DFT results

Calculations on negative charge carriers (e⁻) in Ga2Ru (Fddd, orthorhombic) with r²SCAN+SOC (remark: The undoped crystal's own electrons and holes change the coefficient by 10 μV/K or more up to 10¹⁸ per cm³ at 300 K, up to 10²⁰ at 600 K and up to 10²⁰ at 900 K, and the second set's often at heavier doping and lower temperature too. Those values, of which some even have their sign reversed, hang on the gap, and on giving electrons and holes the same relaxation time. HSE06 gives these bands a gap of 0.59 eV) yield a thermoelectric power at room temperature and a carrier density of 1e+18 cm⁻³ of -505 uV/K, a thermoelectric power at room temperature and a carrier density of 1e+19 cm⁻³ of -463 uV/K, a thermoelectric power at room temperature and a carrier density of 1e+20 cm⁻³ of -270 uV/K and a thermoelectric power at room temperature and a carrier density of 1e+21 cm⁻³ of -104 uV/K.

With r²SCAN+D3, we obtain for bismuthinite (Bi2S3) an isotropic shear modulus of 18.8 GPa, an effective isotropic Young modulus Y of 47.8 GPa, an aggregate Poisson's ratio of 0.275, a C11 of 42.3 GPa, a C12 of 21.7 GPa and a C13 of 18.1 GPa. Experimentally, Bi2S3 (Pnma) has a Young's modulus of 41.5 GPa.

Calculations on CaMgPd5P2 (P4/mmm) with DFT (r2SCAN) yield an electric field gradient (EFG) Vzz at calcium nuclei of -1.57 ×10²¹ V/m², an asymmetry parameter η of the Ca EFG tensor of 0.00, an unsigned quadrupole coupling constant (QCC) of Ca of 1.55 MHz, a maximum calcium nuclear quadrupole resonance (NQR) frequency of 0.331 MHz, an electric field gradient (EFG) Vzz at magnesium nuclei of 0.12 ×10²¹ V/m² and an asymmetry parameter η of the Mg EFG tensor of 0.00.

With r²SCAN+rVV10, we obtain for a NiSb(10-11)/Ag2ZnSnS4(110) junction a minimum interfacial distance of 2.19 Å and an interface dipole Δ of -1.34 eV.

With r²SCAN+SOC, we obtain for negative charge carriers (e⁻) in Cl4KTl (I4_1/a, tetragonal) a thermoelectric power at 600 K and a carrier density of 1e+18 cm⁻³ of -549 uV/K, a thermoelectric power at 600 K and a carrier density of 1e+19 cm⁻³ of -352 uV/K, a thermoelectric power at 600 K and a carrier density of 1e+20 cm⁻³ of -173 uV/K and a thermoelectric power at 600 K and a carrier density of 1e+21 cm⁻³ of -64 uV/K.

Calculations on O4PtSn (P2/m, monoclinic) with r²SCAN shifted to the HSE06 gap yield a refractive index extrapolated to infinite wavelength of 2.38, an ε_inf of 5.68, a RI at 589 nm of 2.42, a Δn (long-wavelength limit) of 0.270, a birefringence at 589 nm of 0.308 and an energy at which direct absorption first reaches 1 per micrometre of 1.55 eV.

With DFT (r2SCAN), we obtain for BaGaN (C2/m, monoclinic) a shear modulus μ of 29.4 GPa, a modulus of elasticity of 72.9 GPa, a Poisson ratio of 0.24, a ρ_calc of 5.20 g/cm³, a B of 46.8 GPa and a Ranganathan–Ostoja-Starzewski anisotropy index of 0.30.

Calculations on holes in Sr2RhTaO6 (I4/m) with r²SCAN+SOC (remark: The undoped crystal's own electrons and holes change the coefficient by 10 μV/K or more up to 10¹⁸ per cm³ at 900 K, and the second set's often at heavier doping and lower temperature too. Those values hang on the gap, and on giving electrons and holes the same relaxation time. r2SCAN usually makes a gap too narrow. HSE06 gives these bands a gap of 2.99 eV) yield a thermoelectric power at 900 K and a carrier density of 1e+18 cm⁻³ of 835 uV/K, a thermoelectric power at 900 K and a carrier density of 1e+19 cm⁻³ of 658 uV/K, a thermoelectric power at 900 K and a carrier density of 1e+20 cm⁻³ of 460 uV/K and a thermoelectric power at 900 K and a carrier density of 1e+21 cm⁻³ of 264 uV/K.

Calculations on Cmcm Pd3S(110) on Pnnm OsSb2(110) with r²SCAN+rVV10 with HSE06 band edges (remark: this method failed a lab check: a barrier's change between two metals on one substrate) yield an electron Schottky barrier of 0.0672 eV and a hole Schottky barrier of 0.818 eV.

With HSE06+SOC, we obtain for Ca2NSbZn (P4/mmm, tetragonal) an intrinsic Saa(300 K) of 0 uV/K, an intrinsic Saa(600 K) of -4 uV/K, an intrinsic Saa(900 K) of -17 uV/K, an intrinsic c-axis thermopower at room temperature of 25 uV/K, an intrinsic c-axis thermopower at 600 K of 43 uV/K and an intrinsic c-axis thermopower at 900 K of 49 uV/K.

With DFT (r2SCAN), we obtain for N5Nb4 (I4/m, tetragonal) an atomic volume of 11.2 Å³/atom. In the lab, N5Nb4 (I4/m) shows a volume of 11.28 Å³/atom (diffraction).

Calculations on La2O6SnSr (R-3, rhombohedral) with WC yield a bulk modulus K of 96 GPa.